First-principles data

1. half-Heusler MnPtSn [F$\bar{4}$3m]: r2SCAN+D3 (remark: D3 may have made this false) net moment 1.31 μB/atom; vs measured: net moment = 1.14 μB/atom
2. SnGeS$_{3}$ [P2$_{1}$/c]: r2SCAN+rVV10 net moment 0.00 μB/atom
3. LiInO2 [I41/amd]: r2SCAN net moment 0.00 μB/atom
4. GaHf$_{4}$Ge$_{3}$Te$_{4}$ [P$\bar{4}$2m]: r2SCAN net moment 0.00 μB/atom
5. Cr$_{3}$B$_{4}$ [Immm]: RPBE net moment 0.00 μB/atom
6. TlMnBr$_{3}$ [Pnma]: r2SCAN+U+rVV10 net moment 0.00 μB/atom
7. Pu$_{3}$Br$_{3}$Cl$_{5}$ [P$\bar{6}$2m]: r2SCAN+rVV10 net moment 0.00 μB/atom
8. Fe$_{2}$Pt$_{3}$Ni$_{2}$ [Cm], -1% isotropic strain within the (010) plane: PBEsol net moment 1.13 μB/atom
9. Sr(VO)$_{2}$(PO$_{4}$)$_{2}$ [Fdd2]: HSE06 (remark: the magnetic order is undecided) net moment 0.13 μB/atom
10. Sc$_{3}$B [P$\bar{6}$m2]: r2SCAN (remark: the magnetic order is undecided) net moment 0.41 μB/atom
11. Fr$_{2}$TlPdF$_{6}$ [Fm$\bar{3}$m]: r2SCAN net moment 0.00 μB/atom
12. VNbGe2 [P-6m2], pressure: 5 GPa: r2SCAN net moment 0.50 μB/atom
13. Mg$_{23}$OsMo$_{8}$O$_{48}$ [R3]: HSE06 net moment 0.00 μB/atom
14. Ta$_{2}$Co$_{3}$Ru$_{3}$ [Pmmm]: r2SCAN net moment 0.00 μB/atom
15. HgCd$_{2}$BeTe$_{4}$ [Pmn2$_{1}$]: r2SCAN+rVV10 net moment 0.00 μB/atom
16. AgZn2GaSe4 [I-42m]: HSE06 net moment 0.00 μB/atom